DFT results

Formula & Symmetry & Case & Functional & Remark & Result & observed \\
\hline
Ti2Cu2Ga & P4/mbm & - & r2SCAN & - & calculated energy band gap 0.00 eV & - \\
Zr2TlC & P63/mmc & - & r2SCAN & metallic, and in good metals electrons carry most of the heat & carrier thermal conductivity at 300 K according to the Wiedemann–Franz law 49 W m⁻¹ K⁻¹; ratio of bulk to shear moduli (K/G) 1.52; longitudinal sound velocity v_L 5.14 km/s; transverse speed of sound 3.04 km/s; average speed of sound 3.37 km/s; θ_Debye 379 K; minimum lattice thermal conductivity 0.89 W m⁻¹ K⁻¹ & - \\
Li_i at the GaAs/Ge(110) heterointerface & - & 1.46×10¹⁴ cm⁻² & r2SCAN & - & interstitial energy in the germanium interior with respect to the main interface site 0.02 eV; energy at an interstitial site in the interface with respect to the main interfacial site 0.00 eV; E(interstitial in GaAs bulk) − E(main interface site) 0.08 eV & - \\
CuZnCdInS4 & I-4 & - & r2SCAN & - & polycrystalline transverse sound velocity 2.361 km/s; elastic-constant Debye temperature T_D 282.9 K & - \\
Ba4TiSb4 & P42/nmc & Te-on-Sb substitution & r2SCAN+rVV10 with HSE06 band edges & further charges may be stable & photoluminescence linewidth at 300 K for recombination of a valence-band hole with the defect in charge state 0 0.27 eV & - \\
Rb2CePuS4 & P2/m & - & r2SCAN+rVV10 & - & electron effective mass m_n* (density of states) 7.1 m0; effective density of states in the conduction band at 300 K 4.8e+20 per cm³; separation between the lowest conduction band and the next one of the same spin 0.00 eV; absolute energy difference between the majority- and minority-spin conduction band edges 0.62 eV; hole DOS effective mass 15 m0; effective density of states in the valence band at 300 K 1.4e+21 per cm³ & - \\
hexagonal delafossite YCuO2 & - & -0.8% uniaxial strain parallel to [0001] & r2SCAN+D3(BJ)-ATM & - & lowest zone-centre optic mode frequency (negative when imaginary) 33.87 cm-1; ⟨ε_∞⟩ 4.664; directionally averaged long-wavelength refractive index 2.160; double refraction (n_e − n_o) -0.164 & - \\
spinel Tm2CdS4 & - & - & r2SCAN & - & average electron effective mass 0.27 m0 & - \\
CaZnSbH & P3m1 & - & r2SCAN & - & calculated minimum direct band gap 2.07 eV; calculated E_g^SOC 1.14 eV & - \\
TlYTe2 & R3m & - & r2SCAN & without LO-TO splitting & highest-frequency Γ mode without LO–TO splitting 174 cm-1 & - \\
C13H9NSe & P212121 & at 1 GPa & r2SCAN+D3(BJ) & - & V/N 9.8 Å³ per atom & C13H9NSe (P212121) at ambient pressure: volume 10.91 Å³/atom (163 K, diffraction) \\
Mg5PdAg4 & P4/mmm & - & r2SCAN & - & ω_p 8.0 eV; square root of the mean-square Fermi velocity 1.20 ×10⁶ m/s; ω_log 12 meV; λ-weighted rms phonon frequency √⟨ω²⟩ 18 meV; λ⟨ω²⟩ 78 meV²; median phonon energy weighted by α²F(ω)/ω 10 meV & - \\
ZrRuAg2 & I4/mmm & - & PBEsol & - & E_f -0.14 eV atom⁻¹ & - \\
NaPbCl3 & Cmcm & - & r2SCAN shifted to the HSE06 gap with spin–orbit coupling & - & refractive index along the a axis at 589 nm 2.03; refractive index n along [010] at λ = 589 nm 2.05; refractive index at 589 nm for light polarized along c 2.02 & - \\
4H-Ge & P63/mmc & - & r2SCAN & - & bulk elastic modulus 71 GPa & Ge (phase not stated): bulk modulus 77 GPa (powder, from equation-of-state fit, energy-dispersive X-ray diffraction) \\
Nb2Pd6Pt & C2/m & - & r2SCAN & - & reflectance dip wavelength 440 nm; reflectance R(λ_dip) 57 % & - \\
Cu2MgO3 & Pmmn & (001)-oriented surface & RPBE & on (001), next to Cu and O & RPBE activation energy for H2 dissociation from the gas phase 1.098 eV; E_TS for H2 dissociation in RPBE 1.10 eV & - \\
Ag2HfCl6 & P-31m & - & r2SCAN+rVV10 & - & V/N 23.7 Å³ per atom & - \\
BaPdAuGa2 & P4/nmm & - & r2SCAN & - & 5p orbital population per Ba atom (occupied states) 5.9; centroid of the occupied Ba 5p PDOS (E_F = 0) -13.47 eV; 4d orbital population per Pd atom (occupied states) 9.4; centroid of the occupied Pd 4d PDOS (E_F = 0) -3.22 eV; 5d orbital population per Au atom (occupied states) 9.6; centroid of the occupied Au 5d PDOS (E_F = 0) -4.86 eV & - \\
wurtzite ZnS & P63mc & - & HSE06 & - & calculated minimum direct band gap 3.50 eV & band gap 3.91 eV (2H, 2 K, gap at Gamma) \\
Cd2HgMgS4 & Pmm2 & - & HSE06 & - & calculated energy band gap 1.96 eV & - \\
Mg2CoCr3S8 & R-3m & - & r2SCAN & - & maximum phonon frequency 423 cm-1; highest Γ-point LO phonon wavenumber 414 cm-1; mean vibrational frequency 261 cm-1; Debye temperature from the mean phonon frequency 500 K; widest gap in the phonon density of states 0 cm-1; vibrational energy at 0 K 48.5 meV atom⁻¹ & - \\
MgW2Rh9 & P4/mmm & - & r2SCAN & - & ε_2 at 0.5 eV excluding the intraband (Drude) term 47; ε_2 at 0.75 eV excluding the intraband (Drude) term 51; ε_2 at 1 eV excluding the intraband (Drude) term 61; ε_2 at 1.25 eV excluding the intraband (Drude) term 57; ε_2 at 1.5 eV excluding the intraband (Drude) term 52; ε_2 at 2 eV excluding the intraband (Drude) term 42 & - \\
hexagonal BaBr2 & P-62m & - & r2SCAN+rVV10 and r2SCAN & - & position of the strongest infrared absorption band 126 cm-1; intensity of the strongest IR band 66.5 km/mol; ΣI_IR 285 km/mol; frequency of the highest polar LO mode 164 cm-1 & - \\